First-principles data

We ran r2SCAN+rVV10 on hexagonal Na3Sb (space group No. 194) and found that its bulk modulus is 22 GPa.
When selenium interstitial migration in orthorhombic In4Se3 (space group No. 58) (path: the easiest) is calculated with r2SCAN+rVV10 on a learned potential's paths, the migration barrier is 0.75 eV.
When cubic PdCuZn2 (space group No. 225) is calculated with r²SCAN, the colour CIELAB (L*) is 93, the colour CIELAB (a*) is 0.00, the colour CIELAB (b*) is 33 and the colour CIELAB (C*) is 33.
We ran PET-OMAD-S (machine-learned potential) on tetragonal CaAu4In2 (space group No. 139) and found that its volume is 20 Å³ per atom.
In the lab, RhPb (P6/mmm) shows a formation enthalpy of -33 kJ/mol (high-temperature direct synthesis calorimetry). When RhPb (space group P6/mmm) is calculated with rVV10, the energy of formation is 0.0 eV per atom.
When the V(O) defect in coesite (SiO2) (at (0.23, 0.35, 0.67), Wyckoff 8f, defect E_form minimized over allowed chemical potentials) is calculated with r2SCAN with HSE06 band edges (remark: further charges may be stable), the formation energy with Fermi level at valence band top (charge +2) is -5.27 eV and the formation energy with Fermi level at valence band top (charge 0) is 1.29 eV.
When tetragonal BaLaZnRuO6 (space group No. 82) is calculated with r²SCAN, the energy above hull is 21 meV/atom, the cohesive energy is 5.43 eV/atom and the density is 7.01 g/cm³.
We ran r²SCAN on RbCa(CO3)F (space group P-62m) (remark: signs depend on the cell's orientation) and found that its piezoelectric strain coefficient (d11) is -1.1 pC/N.
When orthorhombic AgInHfS3 (space group No. 63) is calculated with r²SCAN, the calculated least direct gap is 1.04 eV and the calculated band gap with spin-orbit coupling is 1.00 eV.
We ran r²SCAN on orthorhombic BeSc2TiO6 (space group No. 62) and found that its net moment is 0.0 μB per atom.
When monoclinic CaFeVO5 (space group No. 15) is calculated with r2SCAN+U, the volume is 12 Å³ per atom.
When tetragonal BiCuOSe (100) (space group No. 129) (BiCuOSe termination above BiCuOSe) is calculated with r²SCAN, the tensile surface stress averaged over directions is -0.1 N/m.